Calculated properties

## 4H-strontium manganite (No. 194)
r2SCAN+U+rVV10 results
density: 5.49 g/cm³
energy above competing phases: -48 meV/atom

## tetragonal CaCuIn2 (No. 140)
r2SCAN+rVV10 results
formation energy: -0.21 eV per atom

## tetragonal lutetium arsenate (No. 88)
an optimally tuned hybrid with spin-orbit coupling results
computed band gap: 6.93 eV

## monoclinic Eu2Pt2In (No. 15)
GGA-PBE results
density: 11.12 g/cm³
energy above competing phases: -2 meV/atom
cohesive energy: 4.36 eV/atom
states at Fermi level: 0.84 per eV per atom

## rhombohedral LuHg8Ga (No. 166)
r²SCAN results
formation energy: -0.04 eV per atom

## monoclinic Mg5Sb2Br4 (No. 5)
r2SCAN+rVV10 results
volume: 32.1 Å³ per atom

## orthorhombic Sr2CdAs2 (No. 36)
HSE results
computed least direct gap: 1.20 eV
density: 5.01 g/cm³
energy above competing phases: -76 meV/atom

## Na6O(SO3)(SO4) (R3m)
r²SCAN results
formation energy: -1.78 eV per atom

## gamma-CuBr (F-43m), at 1 GPa
GGA-PBE results
volume: 23.0 Å³ per atom
expt.: CuBr (F-43m) at ambient pressure: volume 23.09 Å³/atom (diffraction)

## triclinic NaTlB2S6 (No. 1)
r2SCAN+rVV10 results
formation energy: -0.58 eV per atom

## SiSn (P-6m2), -0.8% biaxial strain in the (0001) plane
PET-OMat-S+D3(BJ) (machine-learned potential) results
energy relative to the unstrained cell: 1.562 meV/atom
mean in-plane stress, positive in tension: -1.171 GPa

## monoclinic Zn8Ti3SnO16 (No. 6)
HSE results
computed band gap with spin-orbit coupling: 3.43 eV

## monoclinic Na3Sc3Zr2Se10 (No. 12)
r2SCAN+rVV10 results
formation energy: -1.73 eV per atom

## tetragonal Y2RhAgBi2 (No. 122)
r2SCAN+rVV10 results
density: 8.91 g/cm³
energy above competing phases: 22 meV/atom
cohesive energy: 4.58 eV/atom
states at Fermi level: 0.01 per eV per atom

## EuB2O2F4 (C2)
r²SCAN results
computed least direct gap: 1.78 eV

## alpha-quartz silica, +1% biaxial strain in the (0001) plane
GGA-PBEsol results
remark: doubtful
hole mass (harmonic mean over directions): 3.338 m_e

## cubic KNiCrF6 (No. 216)
r2SCAN+U results
density: 3.63 g/cm³

## Rb (Im-3m), at 6 GPa
DFT-LDA results
bulk modulus: 20 GPa
expt.: Rb (cubic, Im-3m) at ambient pressure: bulk modulus 2.6 GPa (298 K)

## zinc-blende GaP (F-43m)
PBEsol0 results
computed smallest direct gap: 3.483 eV
expt.: smallest direct gap 2.78 eV (zincblende, 300 K)

## monoclinic W2MnAlO8 (No. 7)
PBE+U results
lattice constant a: 5.125 Å
lattice constant b: 5.666 Å
lattice constant c: 10.47 Å
β of the conventional cell: 117.7 °

## tetragonal RbNaAl2GeSi (No. 129), (001) slab
r²SCAN results
surface energy: 0.04 J/m²

## rhombohedral LaTh2O4N (No. 160)
r²SCAN results
formation energy: -3.51 eV per atom

## cubic Ga3BP4 (No. 215)
DFT-LDA results
hole mass (harmonic mean over directions): 0.321 m_e

## AgAs2O6 (C2/m)
r²SCAN results
volume: 11.0 Å³ per atom

## monoclinic CaLa2TiO6 (No. 14), -1.5% uniaxial strain along [010]
GGA-PBEsol results
computed band gap: 3.26 eV

## rock-salt ScS (Fm-3m), +1% biaxial strain in the (111) plane
GGA-PBE results
density of states within about 0.2 eV of the Fermi level: 0.505 states/eV per atom
mean Fermi velocity: 7.496 10⁵ m/s
Drude plasma energy (mean over directions): 6.722 eV
Drude plasma energy (in the basal plane): 6.706 eV
Drude plasma energy (along c): 6.755 eV
resistivity times mean free path, ρλ (mean over directions): 8.669 10⁻¹⁶ Ω m²

## monoclinic PbSi2 (No. 12), -0.8% biaxial strain in the (001) plane
GGA-PBE results
computed band gap: 0.00 eV

## calcite-type chromium borate
r2SCANh results
computed least direct gap: 4.10 eV
density: 4.28 g/cm³

## tetragonal CaTcH8 (No. 107)
r²SCAN results
volume: 8.7 Å³ per atom

## In2AlPAs2 (I-4m2)
GGA-PBE results
hole mass (harmonic mean over directions): 0.080 m_e

## cubic RbNa3Br4 (No. 221)
DFT-LDA results
mean electronic relative permittivity: 2.950
long-wavelength refractive index (mean over directions): 1.718
birefringence (extraordinary less ordinary index): 0.000

## orthorhombic CsMgPo3 (No. 63)
r2SCAN+rVV10, for the best-conducting or the mean polarisation results
energy of the lowest plasmon for the best-conducting or the mean polarisation: 3.16 eV